We ran rev-vdW-DF2 on Cl$_3$Mn [#148] and found that its average volume per atom is 22 Å3/atom.
We ran r²SCAN on AlCV$_3$ [#62] and found that its average volume per atom is 12 Å3/atom.
We ran r2SCAN+rVV10 on AlC$_3$NH$_8$Cl$_2$ [#2] and found that its average volume per atom is 11 Å3/atom.
When ordered HfPtS$_{1.5}$Se$_{2.5}$ [#156] (uniaxially strained by +1% along [1$\bar{1}$00]) is calculated with rev-vdW-DF2, the average volume per atom is 22 Å3/atom.
We ran r²SCAN on MnNiRh$_2$ [#119] and found that its average volume per atom is 13 Å3/atom.
As measured, Cl2Zr (R3m) has a volume of 21.33 Å³/atom (diffraction). We ran PBE on 3R-Cl$_2$Zr [#160] and found that its average volume per atom is 25 Å3/atom.
When CaK2O7P2 (P21/c) is measured, the volume is 14.64 Å³/atom (293 K, diffraction). When CaK$_2$O$_7$P$_2$ [#14] is calculated with r²SCAN, the average volume per atom is 15 Å3/atom.
When In$_8$MnSc$_7$Se$_{16}$ [#12] is calculated with HSEsol, the average volume per atom is 24 Å3/atom.
We ran PBEsol on F$_2$Fe$_2$OSe$_2$Sr$_2$ [#139] (under 4 GPa) and found that its average volume per atom is 16 Å3/atom.
When Ag$_2$AuNi [#123] (under 4.5 GPa) is calculated with PBEsol, the average volume per atom is 15 Å3/atom.
When GeNbTi [#139] is calculated with r²SCAN, the average volume per atom is 16 Å3/atom.
When ordered MoSe$_{0.5}$Te$_{0.25}$S$_{1.25}$ [#8] is calculated with r2SCAN+rVV10, the average volume per atom is 21 Å3/atom.